DFT results

With HSEsol, we obtain for Bi2O2Se (space group I4/mmm, no. 139) a calculated VBM–CBM gap of 1.1 eV.
Calculations on UPtGa5 (space group P4/mmm, no. 123) with WC yield a calculated VBM–CBM gap of 0.0 eV. In experiments on it, the band gap is 0 eV (a metal, no gap).
Calculations on gamma-CsPbI3 (space group Pnma) (-2.4% uniaxial strain along [100]) with HSE06 yield a calculated VBM–CBM gap of 3.2 eV.
With optB86b-vdW, we obtain for Li2SnGeSe3S (space group Cm, no. 8) ((100) plane strained biaxially by +1.6%, remaining dimensions unchanged) a calculated VBM–CBM gap of 1.5 eV.
Calculations on La3Cu2In (space group P4/mmm, no. 123) with r²SCAN yield a calculated VBM–CBM gap of 0.0 eV.
Calculations on Ba2ZnGe2OS6 (space group P-421m) with HSE06 yield a calculated VBM–CBM gap of 3.4 eV.
With HSE06, we obtain for Bi14MoO24 (space group I4/m) a calculated VBM–CBM gap of 0.6 eV.
Calculations on Ga2SbSe2 (space group R-3m, no. 166) with HSE06 (remark: without spin-orbit coupling) yield a calculated VBM–CBM gap of 0.3 eV.
With GGA-PBEsol, we obtain for Mo6IrRh (space group Pm-3, no. 200) a calculated VBM–CBM gap of 0.0 eV.
Calculations on wurtz-kesterite Li2ZnSnSe4 (at the r²SCAN equilibrium geometry) with G₀W₀@PBE yield a calculated VBM–CBM gap of 2.9 eV. When it is measured, the band gap is 1.87 eV (monoclinic).
Calculations on KTlS (space group P3m1, no. 156) (cell parameters taken from RbTlS) with SCAN+rVV10 yield a calculated VBM–CBM gap of 1.7 eV.
With HSE06, we obtain for CuAu-ordered CuGaTe2 a calculated VBM–CBM gap of 0.7 eV. In the lab, CuGaTe2 (chalcopyrite, I-42d) shows a band gap of 1.24 eV.
With HSE06, we obtain for low quartz (SiO2) a calculated VBM–CBM gap of 7.8 eV. Experiment gives SiO2 (P3221) a band gap of 9.0 eV (quartz, approximate).
Calculations on Na4Ba3SrTi4Ta4O24 (space group Cm, no. 8) with DD-r2SCANH with spin-orbit coupling yield a calculated VBM–CBM gap of 4.2 eV.
Calculations on Ba2Th3As3S2 (space group I4/mmm, no. 139) with r2SCAN+rVV10 yield a calculated VBM–CBM gap of 0.0 eV.
With HSE06+D3(BJ), we obtain for TiWS2Se2 (space group P-3m1) (+1% biaxial strain in the (0001) plane, other dimensions held) a calculated VBM–CBM gap of 0.0 eV.
With HSE06, we obtain for MgAg4Sb2 (space group R-3m) a calculated VBM–CBM gap of 0.0 eV.
Calculations on C14H12CoN4 (space group C2/c, no. 15) with HSE06 yield a calculated VBM–CBM gap of 3.8 eV.
Calculations on Sr2PtSn (space group P21/m) with r²SCAN yield a calculated VBM–CBM gap of 0.0 eV.
Calculations on CuTi6N4 (space group Cmcm, no. 63) with r²SCAN yield a calculated VBM–CBM gap of 0.0 eV.
Calculations on W2MoSe6 (space group P-6m2, no. 187) ((0001) plane strained biaxially by +1.5%, remaining dimensions unchanged) with sX-LDA yield a calculated VBM–CBM gap of 1.2 eV.
Calculations on CuAuHgSiSe4 (space group I-4, no. 82) with HSE06 yield a calculated VBM–CBM gap of 0.6 eV.
Calculations on C12H9Ag3As2N2O12 (space group P-1) with HSE06 yield a calculated VBM–CBM gap of 2.2 eV.
Calculations on La4PtO8 (space group Cmmm, no. 65) (P = 3 GPa) with M06-HF yield a calculated VBM–CBM gap of 10.0 eV.